Calculated properties

SnSe:Cu ([Cu] = 10^19 cm⁻³, growth temperature 500 °C, anion share 0.5) by VASP (PBEsol) (remark: in holes, at the solubility limit) => base-10 logarithm of the doping limit per cm³ 19.03
ferroelectric lithium niobate by HSE06 hybrid DFT => calculated Eg 5.03 eV [experiment: band gap = 3.76 eV (powder, diffuse reflectance)]
Mg4AgAu2Bi (P4/mmm) by r2SCAN meta-GGA => average volume per atom 19.9 Å3/atom
lead cyanamide (C2/m, monoclinic) by r2SCAN+rVV10 => me* 0.64 m₀
(11-20) Si2CGe surface (R3m, rhombohedral), slab thickness = 5.3 Å by GGA-PBE => surface energy σ 1.18 J/m²
Li3CoO4 (P-1, triclinic) by a learned potential, at 300 K with vibrations, on a structure that the potential relaxed and DFT didn't => finite-temperature volume V at 300 K (MLIP, vibrations included) 8.24 Å3/atom
BaMg2Bi2 (P-3m1, trigonal) by r2SCAN+rVV10 => ΔHf -0.79 eV per atom
Zr3SiN (Cmcm) by r2SCAN meta-GGA => average volume per atom 16.6 Å3/atom
LiWO3(OH)·H2O (P21) by r2SCAN+rVV10 => average volume per atom 9.4 Å3/atom
KInSnTe4 (Immm) by r2SCAN+rVV10 => average volume per atom 33.1 Å3/atom
CoRuBr6 (C2, monoclinic), double counting: fixed, kelvin: 600 by PBEsol+DMFT at 600 K with a fixed double counting => magnetic-ion contribution to the states at the poorer edge of the DMFT gap (0 if there is no gap or a wide band sets it) 0.0 %
Fe2O3 (P3121) by r2SCAN+U => ΔHf -1.54 eV per atom [experiment: Fe2O3 (R-3c): formation enthalpy = -820 kJ/mol (heated to 1000 C)]